As measured, MgTe (hexagonal, P63mc) has a standard entropy of 74.5 J/(mol K) (298 K). According to PET-OMAD-S (machine-learned potential), MgTe (Fm-3m) has a mean linear thermal expansion coefficient at 300 K of 14.18 10⁻⁶/K, a mean Grüneisen parameter at 300 K of 1.399, a heat capacity at constant pressure at 300 K of 48.94 J/(mol K) and an entropy at 298.15 K of 80.68 J/(mol K).

At the DFT-r2SCAN level, Ni4IrPt3 (C2/m) shows an energy above hull of 33 meV/atom, a cohesive energy of 5.42 eV/atom, a states at Fermi level of 0.98 per eV per atom, an unenhanced Sommerfeld coefficient of 18.48 mJ/(mol K²), a density of 16.17 g/cm³ and a formation energy with spin-orbit coupling of -0.068 eV/atom.

At the DFT-r2SCAN level, orthorhombic LaCo₃Si₂ (Imma, No. 74) shows an energy above hull of 37 meV/atom, a cohesive energy of 5.08 eV/atom, a states at Fermi level of 0.24 per eV per atom, an unenhanced Sommerfeld coefficient of 3.36 mJ/(mol K²) and a density of 7.30 g/cm³.

Experimentally, Fe3Al2Si3O12 (Ia-3d) has a standard entropy of 339.9 J/(mol K) (almandine, 298 K) and a heat capacity of 356 J/(mol K) (almandine (garnet)). According to harmonic phonons (r2SCAN+U, with PBEsol+U's Born charges), Fe₃Al₂Si₃O₁₂ garnet (element: Fe) has a ratio of the lowest phonon gap's upper edge to its lower (1 if there is no gap) by r2SCAN+U of 1.24, a zero-point energy by r2SCAN+U of 86.5 meV per atom, a vibrational entropy at 298 K by r2SCAN+U of 296 J/(mol K), a harmonic heat capacity at 298 K by r2SCAN+U of 334 J/(mol K), a mean frequency of Fe's vibrations by r2SCAN+U of 168 cm⁻¹ and a mean force constant of Fe by r2SCAN+U of 118 N/m.

At the r2SCAN+rVV10 level, monoclinic Sc₄Bi₂SbAs (P2/m, No. 10) shows an energy above hull of 32 meV/atom, a cohesive energy of 4.56 eV/atom, a states at Fermi level of 0.16 per eV per atom, an unenhanced Sommerfeld coefficient of 2.96 mJ/(mol K²), a density of 6.69 g/cm³ and a formation energy with spin-orbit coupling of -1.080 eV/atom.

According to r2SCAN+rVV10, orthorhombic potassium tetrathiophosphate (K3PS4) (Pnma, No. 62) has an isochoric heat capacity (50 K) of 65.6 J/(mol K), an isochoric heat capacity (100 K) of 120.0 J/(mol K), an isochoric heat capacity (200 K) of 162.4 J/(mol K), an isochoric heat capacity (298 K) of 179.2 J/(mol K), an isochoric heat capacity (600 K) of 193.6 J/(mol K) and an isochoric heat capacity (1000 K) of 197.6 J/(mol K).

In the lab, Ta2Se (P4/nmm) shows a Sommerfeld coefficient of 12.39 mJ/(mol K²) (from the low-temperature heat capacity, on a polycrystal) and an electron–phonon coupling constant of 0.61 (layered tetragonal, tP6, ceramic, by McMillan's formula, heat capacity with McMillan equation). At the Eliashberg theory (on r2SCAN's linear response, with PBEsol's spin-orbit correction) level, tetragonal Ta₂Se (P4/nmm, No. 129) shows a Sommerfeld coefficient γ in r2SCAN, with any correction for spin-orbit coupling of 10.42 mJ/(mol K²), an electron-phonon coupling λ of 0.89, a spread of the superconducting gap over the Fermi surface in r2SCAN, with any correction for spin-orbit coupling of 41 %, a London penetration depth without defects in r2SCAN, with any correction for spin-orbit coupling of 127 nm, a coherence length without defects of 22.4 nm and a product of λ and the phonons' mean square energy in r2SCAN, with any correction for spin-orbit coupling of 192 meV².

At the DFT-r2SCAN level, monoclinic Ag₂GaSe₂S (Cc, No. 9) shows an energy above hull of 78 meV/atom, a cohesive energy of 3.12 eV/atom, a states at Fermi level of 0.61 per eV per atom, an unenhanced Sommerfeld coefficient of 8.58 mJ/(mol K²) and a density of 5.45 g/cm³.